Laboratory data

composition	unit cell volume (measured) [Å³]
Rb4ThMo4O16 (C2/c, 100 atoms per cell, 293 K, diffraction)	1784
KNa3WO5 (C2/m, Z = 4, diffraction)	605.3
RbCl (rock-salt, Fm-3m, Z = 4, 298 K)	284.9
NiAl2O4 (spinel, Fd-3m, Z = 8, powder, XRD)	518.4